DFT results

GeIr3Mn2 (space group P63/mmc) by r²SCAN (remark: not the ground state) → calculated band-gap energy 0.00 eV
C3H3O3N2Br (space group P21/m) by HSE06 → calculated band-gap energy 4.13 eV
AlIn7P8 (space group F-43m) by an optimally tuned hybrid with spin-orbit coupling → calculated band-gap energy 1.73 eV
Al4AsSb3 (space group I-42m) by optB88-vdW → calculated band-gap energy 1.06 eV
BeF6Li4 (space group Cc) by HSE06 → calculated band-gap energy 10.30 eV
beta-Al2Te3 (space group P21/c) by HSE06 → calculated band-gap energy 2.45 eV; vs lab value: Al2Te3 (phase not stated): band gap 2.5 eV
C10H12N2 (space group P21/c) by HSE06 → calculated band-gap energy 5.03 eV
ZrO2 (space group Pca21) by DD-r²SCANH with spin-orbit coupling → calculated band-gap energy 6.15 eV; vs lab value: ZrO2 (phase not stated): band gap 5.7 eV (approximate)
C6H6N2O4 (space group Pc) by HSE06 → calculated band-gap energy 4.74 eV
GeTe2 (space group P-3m1) by vdW-DF-cx → calculated band-gap energy 0.00 eV; vs lab value: GeTe2 (phase not stated): optical gap 0.82 eV (film, annealed at 100 °C, partly crystallised, Tauc plot)
pseudowollastonite-type O3SiSr by r²SCAN → calculated band-gap energy 5.32 eV
ISb (space group C2/m) by HSE06 → calculated band-gap energy 1.49 eV
Ge3IrLa (space group I4mm) by PBEsol → calculated band-gap energy 0.00 eV; vs lab value: band gap 0 eV (a metal, no gap)
B2Co3Ga2 (space group Cmmm), on the lattice of Co3Al2B2 by r²SCAN+rVV10 → calculated band-gap energy 0.00 eV
AgAuCs2KP2Rb (space group P1) by PBEsol → calculated band-gap energy 0.87 eV
LaReIn5 (space group P4/mmm) by PBEsol → calculated band-gap energy 0.00 eV
ISbSe (space group Pnma), +0.75% biaxial strain in the (001) plane by LDA → calculated band-gap energy 1.19 eV; vs lab value: unstrained ISbSe (Pnma): optical gap 1.63 eV (optical absorption)
AlO2Rh (space group P63/mmc) by r²SCAN → calculated band-gap energy 0.00 eV
K2NaNpO4 (space group P2/m) by r²SCAN+U → calculated band-gap energy 1.94 eV
HfNiGa2 (space group Cmcm) by PBEsol → calculated band-gap energy 0.00 eV
Au4GeO4 (space group P42/n) by HSE06 → calculated band-gap energy 1.31 eV
NbW2 (space group I4/mmm) by r²SCAN → calculated band-gap energy 0.00 eV
Br3Sc (space group R-3c) by HSE06 → calculated band-gap energy 3.66 eV; vs lab value: Br3Sc (R-3): optical gap 3.5 eV (p to d band edge, approximate, optical absorption)
CuLa2Se5Ti (space group Cmc21) by HSE06 → calculated band-gap energy 1.23 eV